Calculated properties

formula, symmetry, case, lab value, method, remark, result
SrAgZnAl2, Imm2, -, -, DFT-r2SCAN, -, 4d-projected local density of states at the Fermi level per eV per strontium atom 0.66; 4d-projected local density of states at the Fermi level per eV per silver atom 0.069; 3d-projected local density of states at the Fermi level per eV per zinc atom 0.010; 3p-projected local density of states at the Fermi level per eV per aluminum atom 0.51
Ca6Co3ScO12, C2, -, -, DFT-HSE06, -, highest Co on-site moment magnitude within atom-centered spheres 3.03 Bohr magnetons; highest O on-site moment magnitude within atom-centered spheres 0.14 Bohr magnetons
HfMo8, I4/mmm, -, -, SG4, -, V/N 15.8 Å³/atom
NaNbO2F2, P2_1/c, -, -, r2SCAN with spin–orbit coupling, -, energy separation of the spin-split valence bands 0.00 meV; valence-band spin-splitting coefficient α 0.00 eV Å; spin splitting of the conduction band 0.00 meV; k-linear conduction-band spin-splitting coefficient 0.00 eV Å
Au(SeO3)Cl, P-1, "Au vacancy, site 1a at 0 0 0", -, r2SCAN+rVV10 with HSE06 band edges, further charges may be stable, "ZPL energy for electron capture by the 0 charge state 1.47 eV; lattice relaxation energy for electron capture by the 0 charge state 0.41 eV; average phonon energy ⟨ħω⟩ for electron trapping at a defect of charge 0 55 meV; free-to-bound emission peak (radiative electron capture, initial q = 0) 1.06 eV; FWHM at 300 K of the luminescence from electron capture by a centre of charge 0 0.40 eV"
ZrW2, Fd-3m, -, volume 18.36 Å³/atom (diffraction), DFT-r2SCAN, -, V/N 18.5 Å³/atom
Ag7Al, Fm-3m, -, -, DFT-r2SCAN, -, nearest-neighbour Ag–Ag distance 2.88 Å; Ag–Al nearest-neighbor distance 2.88 Å
KV5S8, Cm, at 600 K, -, DFT-r2SCAN, -, "κL along a 1.3 W m⁻¹ K⁻¹; b-axis lattice thermal conductivity 3.1 W m⁻¹ K⁻¹; κL,c 1.2 W m⁻¹ K⁻¹"